| Compound | Space group | lab value | Method | Result |
|---|---|---|---|---|
| Nb | Im-3m | Sommerfeld coefficient 7.8 mJ/(mol K²) (normal state, critically selected value, low-temperature calorimetry) | PBEsol+DMFT | linear specific heat coefficient γ 3.892 mJ/(mol K²) |
| Ag2InBSe4 | I-4 | - | r²SCAN, harmonic | first phonon band gap edge ratio from r2SCAN (upper/lower, 1 when there is no gap) 2.1; zero-point energy EZP from r2SCAN phonons 32.7 meV/atom; vibrational entropy S_vib at 298 K (r2SCAN) 309.6 J/(mol K) |
| SrGaAs | Pnma | - | r²SCAN+rVV10 | isochoric molar heat capacity at 50 K 29.4 J/(mol K); isochoric molar heat capacity at 100 K 55.5 J/(mol K); isochoric molar heat capacity at 200 K 69.0 J/(mol K); isochoric molar heat capacity at 298 K 72.0 J/(mol K); isochoric molar heat capacity at 600 K 74.1 J/(mol K); isochoric molar heat capacity at 1000 K 74.7 J/(mol K) |
| Zr2In | P63/mmc | - | DFT-r2SCAN | distance to the convex hull 9 meV/atom; cohesive energy 4.93 eV/atom; DOS at the Fermi level 1.06 per eV per atom; bare Sommerfeld coefficient 7.50 mJ/(mol K²); density ρ 7.35 g cm⁻³ |
| V₂W | P-3m1 | - | PBEsol+DMFT | linear specific heat coefficient γ 11.925 mJ/(mol K²) |
| SrNiSb | P6₃/mmc | - | r²SCAN+rVV10 | distance to the convex hull 71 meV/atom; cohesive energy 3.93 eV/atom; DOS at the Fermi level 0.71 per eV per atom; bare Sommerfeld coefficient 5.04 mJ/(mol K²); density ρ 5.95 g cm⁻³; formation energy with SOC -0.717 eV/atom |
| CaB₄O₆F₂ | P-1 | - | DFT-r2SCAN | entropy of lattice vibrations at 50 K 16 J/(mol K); entropy of lattice vibrations at 100 K 51 J/(mol K); entropy of lattice vibrations at 200 K 121 J/(mol K); entropy of lattice vibrations at 298 K 182 J/(mol K); entropy of lattice vibrations at 600 K 338 J/(mol K); entropy of lattice vibrations at 1000 K 481 J/(mol K) |
| TaPd₅Zn | P4/mmm | - | DFT-r2SCAN | distance to the convex hull 45 meV/atom; cohesive energy 4.73 eV/atom; DOS at the Fermi level 0.19 per eV per atom; bare Sommerfeld coefficient 3.08 mJ/(mol K²); density ρ 11.84 g cm⁻³; formation energy with SOC -0.452 eV/atom |
| Pd₂PtAl | P4/mmm | - | PBEsol+DMFT | linear specific heat coefficient γ 5.468 mJ/(mol K²) |
| Ca₃Ga₂GeSi | Imm2 | - | DFT-r2SCAN | distance to the convex hull 0.0 meV/atom; cohesive energy 3.58 eV/atom; DOS at the Fermi level 0.24 per eV per atom; bare Sommerfeld coefficient 3.92 mJ/(mol K²); density ρ 3.60 g cm⁻³ |
| Cs₂UO₄ | I4/mmm | standard entropy 219.7 J/(mol K) (298.15 K, low-temperature calorimetry) | DFT-r2SCAN | entropy of lattice vibrations at 50 K 33.6 J/(mol K); entropy of lattice vibrations at 100 K 84.7 J/(mol K); entropy of lattice vibrations at 200 K 165.2 J/(mol K); entropy of lattice vibrations at 298 K 222.6 J/(mol K); entropy of lattice vibrations at 600 K 335.3 J/(mol K); entropy of lattice vibrations at 1000 K 422.1 J/(mol K) |
| LuPuO₄ | R-3m | - | r²SCAN, quasi-harmonic to first order, at constant pressure, with the electrons' part, if any | r2SCAN-calculated heat capacity Cp at 300 K 121.8 J/(mol K) |